Simulation summary

As measured, unstrained AlAs (F-43m) has a longitudinal speed of sound of 5.7 km/s (approximate, derived from GaAs/AlAs superlattice line frequencies with elastic model, along growth axis, Raman folded acoustic phonons). As measured, unstrained AlAs (sphalerite, F-43m) has a Debye temperature of 417 K. As measured, unstrained AlAs (zincblende, F-43m) has a Poisson's ratio of 0.3. According to DFT-PBEsol, zinc-blende AlAs (F-43m) (-1% uniaxial strain along [001]) has a Poisson's ratio (Hill) of 0.271, a longitudinal sound velocity v_l (polycrystalline) of 5.833 km/s, a transverse sound velocity v_t of the polycrystalline aggregate of 3.268 km/s and a Debye temperature derived from elastic moduli of 381.8 K.
At the r²SCAN+rVV10 level, CsReF4 (I4/mcm) shows a largest atomic magnetic moment of 1.81 μB, a magnetic polarization J of 0.00 T and a FM stabilisation energy against the most favourable competing order of -32 meV per magnetic atom.
At the DFT (r2SCAN) level, WC-type ZrS (P-6m2) shows a modulus of rigidity (G) of 92 GPa and an elastic modulus of 229 GPa.
When unstrained ZnS (P63mc) is measured, the C13 is 50.9 GPa, the C33 is 140.8 GPa, the C44 is 28.6 GPa and the Poisson's ratio is 0.31 (single crystal). At the DFT-PBEsol level, wurtzite zinc sulfide (P63mc) (-3% biaxial strain in the (0001) plane) shows an elastic stiffness coefficient c13 of 58.15 GPa, an elastic stiffness coefficient c33 of 174.7 GPa, an elastic stiffness coefficient c44 of 26.85 GPa, an energy relative to the unstrained structure of 19.49 meV per atom, a half-trace of the in-plane stress tensor (compression negative) of -5.121 GPa and a Poisson's ratio (Hill) of 0.338.